Calculated properties

## TiB [Pnma], B and Ti on each other's sites, charge: 0
r2SCAN results
energy cost of swapping two nearby atoms: 7.62 eV

## monoclinic ordered GaTe0.375Se0.375S0.25 [Cm]
r2SCAN+D3(BJ) results
lattice parameter a: 33.55 Å
lattice parameter b: 3.842 Å
c: 6.617 Å

## tetragonal barium ditelluride (BaTe2) [I4/mcm], substitutional Se on the Te site, at the chemical potential limit most favorable to the defect
r2SCAN+rVV10 with HSE06 band edges results
defect formation energy ΔHD,q (q = 0, EF = EV): 0.31 eV
defect formation energy ΔHD,q (q = -1, EF = EV): 1.31 eV
defect formation energy ΔHD,q (q = -2, EF = EV): 2.56 eV

## CsCl-type NiMn, +3% [111] uniaxial strain
MACE-MPA-0 (machine-learned potential) results
volume per atom: 12.9 Å3/atom
measured: unstrained NiMn (Pm-3m): volume 13.23 Å³/atom (diffraction)

## ullmannite-type IrSbSe
HSE06 results
calculated smallest valence-to-conduction band separation at the same k-point: 2.06 eV
calculated band gap with SOC: 1.82 eV

## orthorhombic SrGd2O4(100)/tetragonal Y2Ge2O7(100) interface
r2SCAN+rVV10 results
ideal work of separation (W_sep): 1.34 J/m2
shortest interatomic distance across the interface: 2.18 Å
interface dipole potential: -2.17 eV

## C7H14BrNO [P-1]
r2SCAN+rVV10 results
2p-projected electron count per N site in the occupied bands: 3.3
nitrogen 2p band centre (filled states only, valence band top at zero): -7.23 eV
4p-projected electron count per Br site in the occupied bands: 5.7
bromine 4p band centre (filled states only, valence band top at zero): -0.22 eV

## Li2HgSiO4 [Pnma]
r2SCAN results
net spin moment: 0.00 μB/atom

## orthorhombic ScAuAl [Pnma]
r2SCAN results
color coordinate L*: 76
CIELAB a* (+ red, − green): 0.00
b* (CIELAB color): 5
CIELAB chroma C*: 5

## InSiTe2S [C2], at 0.5 GPa
r2SCAN+D3(BJ) results
lowest zone-center optical phonon frequency (negative if imaginary): 41.02 cm-1

## CsLiZnTe2 [I-4m2]
PBEsol results
lowest zone-center optical phonon frequency (negative if imaginary): 54.52 cm-1
average electronic part of the relative permittivity: 6.302
average κL at 300 K: 1.327 W/m-K
phonon thermal conductivity κph in the plane normal to c at 300 K: 1.579 W/m-K
lattice thermal conductivity parallel to c (300 K): 0.823 W/m-K
average lattice thermal conductivity of the isotopically pure crystal at 300 K: 1.351 W/m-K

## monoclinic CuPdTeO6 [C2/c]
r2SCAN results
one-dimensional rms displacement of Cu atoms at 298 K: 0.083 Å
one-dimensional rms displacement of Pd atoms at 298 K: 0.059 Å
one-dimensional rms displacement of Te atoms at 298 K: 0.060 Å
one-dimensional rms displacement of O atoms at 298 K: 0.078 Å

## hexagonal Pd3Ir [P6_3/mmc]
LDA results
N(E) within ~0.2 eV of EF: 1.857 states/eV per atom

## trigonal Tl3Mn2SnBr9 [P-3m1]
r2SCAN+U+rVV10 shifted to the HSE06 gap results
threshold energy for direct absorption of 1 per micrometer: 3.47 eV
calculated excess of the optical onset over the energy gap: 0.38 eV
threshold energy for direct absorption of 10 per micrometer: 3.52 eV
direct-transition absorption coefficient α(589 nm): 0.00 per μm
theoretical maximum power conversion efficiency of a 0.5 μm thick solar cell from direct absorption: 1.3 %

## orthorhombic ZrNb2Si [Cmcm]
r2SCAN results
R at λ = 450 nm: 47 %
R at λ = 550 nm: 55 %
R at λ = 633 nm: 55 %
R at λ = 650 nm: 55 %

## amorphous FeNiSiB (atomic ratio Fe:Ni:Si:B = 68:14:2:16)
r2SCAN results
remark: a learned potential made the glass
constant-volume specific heat (harmonic approximation, 500 K): 0.488 J/g·K
constant-volume specific heat (harmonic approximation, 600 K): 0.496 J/g·K

## tetragonal Mg2AgGaTe4 [I-42m], +1.5% [001] uniaxial strain
HSE06 results
lowest zone-center optical phonon frequency (negative if imaginary): 42.06 cm-1

## amorphous As19Ge6Se75
a learned potential results
mass density: 4.131 g/cm³
atomic density (N): 31.967 atoms/nm³
mean coordination number: 2.313

## amorphous Si–B–Ge–O (18 at.% Si, 12 at.% B, 5.3 at.% Ge and 64.7 at.% O)
r2SCAN+rVV10 results
remark: a learned potential made the glass; the cells have voids
constant-volume specific heat (harmonic approximation, 100 K): 0.270 J/g·K
constant-volume specific heat (harmonic approximation, 150 K): 0.405 J/g·K
constant-volume specific heat (harmonic approximation, 200 K): 0.520 J/g·K
constant-volume specific heat (harmonic approximation, 250 K): 0.618 J/g·K
constant-volume specific heat (harmonic approximation, 300 K): 0.703 J/g·K
constant-volume specific heat (harmonic approximation, 400 K): 0.835 J/g·K

## monoclinic Sr2CrTiO6 [C2/m]
HSE06 results
largest magnitude of the magnetisation integrated over one Cr-centred atomic sphere: 1.65 μ_B

## tetragonal Fe5Ni3 [P4/mmm]
r2SCAN results
ρ: 8.30 g/cm³
energy relative to competing phases: 23 meV atom⁻¹
crystal binding energy relative to isolated atoms: 4.72 eV per atom
electronic DOS g(EF): 0.64 per eV per atom

## monoclinic Cs2ThPuS4 [P2/m]
r2SCAN+rVV10 results
5p-projected electron count per Cs site in the occupied bands: 5.9
cesium 5p band centre (filled states only, Fermi level at zero): -10.44 eV
6d-projected electron count per Th site in the occupied bands: 2.3
5f-projected electron count per Th site in the occupied bands: 0.6
thorium 5f band centre (filled states only, Fermi level at zero): -3.48 eV
6d-projected electron count per Pu site in the occupied bands: 1.8

## Ti4PtZn [Cmmm], on the lattice of Hf4PtZn
r2SCAN results
N(E) within ~0.2 eV of EF: 0.917 states/eV per atom

## monoclinic AgMgPdF6 [C2/c]
r2SCAN results
EFG Vzz (Ag): -5.15 ×10²¹ V/m²
EFG asymmetry (Ag): 0.57
EFG Vzz (Mg): 0.84 ×10²¹ V/m²
EFG asymmetry (Mg): 0.03
magnitude of the Mg quadrupole coupling constant: 4.06 MHz
highest pure quadrupole resonance frequency of magnesium: 1.22 MHz

## tetragonal EuIrGe3 [I4mm]
HSE06 results
net spin moment: 1.39 μB/atom
measured: saturation moment per atom 1.4 μB (single crystal, in a saturating field, high-field magnetization)

## orthorhombic HfRhGe [Pnma]
r2SCAN results
hafnium 5d density of states at the Fermi energy per eV per hafnium atom: 0.85
rhodium 4d density of states at the Fermi energy per eV per rhodium atom: 0.69
germanium 4s density of states at the Fermi energy per eV per germanium atom: 0.013
germanium 4p density of states at the Fermi energy per eV per germanium atom: 0.28

## rhombohedral InSn2ON3(11-20) surface [R-3m]
r2SCAN results
E_surf: 1.39 J/m2

## Li2B2S5 [Cmcm]
r2SCAN results
nearest-neighbour bond length d(B–S): 1.80 Å
nearest-neighbour bond length d(Li–S): 2.54 Å

## tetragonal Ag4CuF5 [I4/m]
r2SCAN results
G: 24 GPa
modulus of elasticity in tension: 64 GPa

## monoclinic K3Y2AcO6 [C2/m]
r2SCAN results
electron effective mass me* along the c direction: 0.58 m_e
electron effective mass along b: 0.60 m_e
effective mass of electrons normal to the (100) plane: 0.86 m_e

## orthorhombic Li3HF2 [Immm]
SevenNet-0 (machine-learned potential) results
remark: without LO-TO splitting
highest optical phonon frequency at Γ: 1061 cm-1

## amorphous GeTeSe (atomic ratio Ge:Te:Se = 34:16:50)
r2SCAN+rVV10 results
remark: a learned potential made the glass
electronic dielectric constant εel: 8.40
relative permittivity εr (static): 13.5